Simulation summary

Formula & Symmetry & System & Theory & Average volume per atom [Å³/atom] & lab value \\
\hline
Ta3Ni4Si4 & Immm & - & r²SCAN & 13.0 & - \\
orthorhombic CsUTiTe$_{5}$ & Pmma, no. 51 & (001) in-plane biaxial strain of +1.6% & GGA-PBEsol & 32.7 & - \\
tetragonal Y$_{5}$IrIn$_{4}$ & P4/mmm, no. 123 & - & r²SCAN & 25.2 & - \\
trigonal CuSn$_{2}$Bi$_{3}$ & P3, no. 143 & - & r2SCAN+rVV10 & 31.0 & - \\
tetragonal Sr$_{5}$Ag & P4/mmm, no. 123 & (100) in-plane biaxial strain of +1% & r²SCAN & 47.3 & - \\
tetragonal MnCu$_{5}$Sb & P4/mmm, no. 123 & - & GGA-PBEsol & 14.2 & - \\
orthorhombic ammonium aluminum carbonate hydroxide & Pnma, no. 62 & - & r2SCAN+rVV10 & 7.8 & - \\
tetragonal Cs$_{2}$HgSiTe$_{4}$ & I$\bar{4}$2m, no. 121 & - & r2SCAN+rVV10 & 37.5 & - \\
monoclinic FrK$_{5}$F$_{6}$ & C2/m, no. 12 & - & r²SCAN & 20.6 & - \\
monoclinic HfZr2SeSTe4 & Cm & - & r2SCAN+D3(BJ) & 28.9 & - \\
orthorhombic TaNi$_{3}$ & - & - & r²SCAN & 12.0 & volume = 12.22 Å³/atom (diffraction) \\
monoclinic LiCuZrS$_{3}$ & P2$_{1}$/m, no. 11 & - & r²SCAN & 17.4 & - \\
triclinic C$_{8}$H$_{8}$BrN$_{3}$O$_{2}$S & P$\bar{1}$, no. 2 & - & r2SCAN+rVV10 & 11.0 & volume = 11.59 Å³/atom (292 K, diffraction) \\
cubic yttrium gallium garnet & Ia$\bar{3}$d, no. 230 & - & vdW-DF2 & 12.5 & volume = 11.55 Å³/atom (diffraction) \\
trigonal palladium dioxide & P$\bar{3}$m1, no. 164 & - & r2SCAN+D3(BJ) & 11.2 & - \\
Zn5InTe & P4/mmm & - & OFR2 & 19.1 & - \\